Within r2SCAN+rVV10, C₁₀H₆Cl₆N₂Zn (space group P-4b2) is found to have a Vzz(Zn) of -3.86 ×10²¹ V/m², an EFG asymmetry (Zn) of 0.31, a size of the Zn NMR quadrupolar coupling CQ of 11.4 MHz, a highest nuclear quadrupole resonance frequency of zinc of 3.35 MHz, a Vzz(N) of -6.85 ×10²¹ V/m² and an EFG asymmetry (N) of 0.19.

Within PET-OMat-S (machine-learned potential), K₂ScH₅ (space group P4/mmm) is found to have a polycrystalline shear modulus in the Voigt-Reuss-Hill approximation of 7.97 GPa, a VRH Young's modulus of 20.06 GPa, a single-crystal elastic constant C11 of 27.09 GPa, a single-crystal elastic constant C12 of 2.30 GPa, a single-crystal elastic constant C13 of 4.19 GPa and a single-crystal elastic constant C33 of 57.73 GPa.

CoPd₅ (space group Cmmm) was studied in MEAM (force field), where its bulk modulus K equals 233 GPa.

Within r2SCAN meta-GGA, La₂Ni₃ZnSn₄ (space group P-4m2) is found to have an E_f of -0.57 eV atom⁻¹.

Li4Ti7O16 (space group Pnnm) was studied in r2SCAN+U, where its E_f equals -3.10 eV atom⁻¹.

Within r2SCAN meta-GGA, Na₂Pd(SeO₄)₂ (space group P-1) is found to have an optical dielectric constant of 2.90, an ε_ion of 2.33, a RI of 1.70, a refractive index anisotropy (Δn) of 0.305, a reflectivity below the band gap of 0.068 and an electronic polarizability volume of 18.0 Å³ per formula unit.

Within r2SCAN with HSE06 band edges, PdTe on Si(001) (remark: this method failed its lab check) is found to have an n-type Schottky barrier height of 0.59 eV and a p-type Schottky barrier height of 0.53 eV.

Y₃Rh₃Ga (space group Cmcm) was studied in r2SCAN meta-GGA, where its ρλ along the worst axis equals 35.7 ×10⁻¹⁶ Ω m².

Li₂Ti₂Ir₂GaSi (space group P-4m2) was studied in r2SCAN meta-GGA, where its plasma energy equals 2.69 eV, its Fermi velocity vF (rms) equals 1.95 ×10⁵ m/s, its interconnect figure of merit ρλ equals 14.2 ×10⁻¹⁶ Ω m², its minimum unscreened plasma frequency equals 2.64 eV, its ωp,max equals 2.72 eV and its ρ0λ along the best axis equals 13.6 ×10⁻¹⁶ Ω m².

Within r2SCAN+rVV10, TiN(001) on top of CaF₂(110) (remark: this method failed a lab check: a work of adhesion's change between two substrates) is found to have a W_sep of 0.84 J m-2, a work of adhesion (capped at twice the metal surface energy) of 0.84 J m-2 and a wetting angle of 122 degrees.

Ba₃CdIrO₆ (space group R-3c) was studied in r2SCAN meta-GGA, where its magnetization equals 0.066 T.

Within r2SCAN+rVV10 with HSE06 band edges, Te vacancy in BiSb3Te6 (space group R3m) (site 3a at 0 0 0.91) (remark: further charges may be stable) is found to have an E_ZPL (electron capture, initial charge +1) of 0.32 eV, a relaxation energy for electron capture in charge state +1 of 0.18 eV, a mean energy of the phonons coupled to electron capture by a center of charge +1 of 10 meV, a lower bound on the Huang–Rhys factor S for electron capture in charge state +1 of 16.8 and a classical energy barrier to non-radiative electron capture by the defect in charge state +1 of 0.03 eV.

CuAl₅Te₈ (space group P-42m) was studied in PBEsol, with HSE06's band energies, where its relative contribution of acoustic modes to the resistivity of holes, to the nearest 5% equals 5 %, its hole momentum relaxation time equals 26 fs, its hole mobility μh along the tetragonal, trigonal or hexagonal c axis equals 35 cm2/V·s, its μh (best axis, full matrix elements) equals 62 cm2/V·s, its absolute value of the Seebeck coefficient S at p = 10¹⁸ cm⁻³ (p-type, same model) equals 450 uV/K and its density of states effective mass m*d of holes from HSE06 bands equals 0.94 m₀.

Ag₅NpS₅ (space group C2/m) was studied in r2SCAN meta-GGA, where its abs(m_spin) on Np (SOC) equals 2.77 μB.

ScNbGaC (space group P-6m2) was studied in r2SCAN with the coupling to phonons, where its r2SCAN Sommerfeld coefficient equals 3.28 mJ/(mol K²).

the InAs(110)/TbN(100) heterojunction was studied in r2SCAN+rVV10 with HSE06 band edges (remark: 4f levels left out), where its band offset VBM(InAs) − VBM(TbN) equals 0.09 eV and its band offset CBM(InAs) − CBM(TbN) equals -0.35 eV.

Within r2SCAN+rVV10, the RhTe(10-11)/Cu₂MgSiSe₄(010) interface is found to have a shortest interatomic distance across the interface of 2.48 angstrom.

Y₃Se₂S₂ (space group C2/m) was studied in GGA-PBEsol, where its room-temperature resistivity equals 39.6 μΩ-cm.

Within GGA-PBEsol, BaMgSi (space group P4/nmm) is found to have a volume of 27.2 Å3/atom. In experiments on it, the volume is 27.88 Å³/atom (diffraction).

Sc₂Ni₂Ag (space group P4/mbm) was studied in r2SCAN meta-GGA, where its elastic constant C11 equals 157 GPa, its elastic constant C12 equals 93.5 GPa, its elastic constant C13 equals 85.2 GPa, its elastic constant C33 equals 141 GPa, its elastic constant C44 equals 45.7 GPa and its elastic constant C66 equals 44.0 GPa.

Within r2SCAN+rVV10, Rb2BaCeS4 (space group Imma) is found to have an energy separation between the two highest valence bands of 0.04 eV.

Ga₂AlAsTe₃ (space group Cm) was studied in DFT-LDA, where its minimum optical phonon frequency ω_min at the Γ point (imaginary modes negative) equals 33.95 cm-1.

Within PET-OMAD-S (machine-learned potential), Pd₂AgSn₂ (space group P-3m1) is found to have a single-crystal elastic constant C44 of 29.95 GPa, a Poisson's ratio νH in the Hill approximation of 0.392, a vL (polycrystal) of 3.762 km s⁻¹, an aggregate shear-wave velocity VS of 1.588 km s⁻¹ and a Debye temperature ΘD from the average sound velocity of 199.6 K.

Pt11In5 (space group P2/m) was studied in r2SCAN meta-GGA, where its G-modulus equals 65 GPa and its Young's modulus (Y) equals 176 GPa.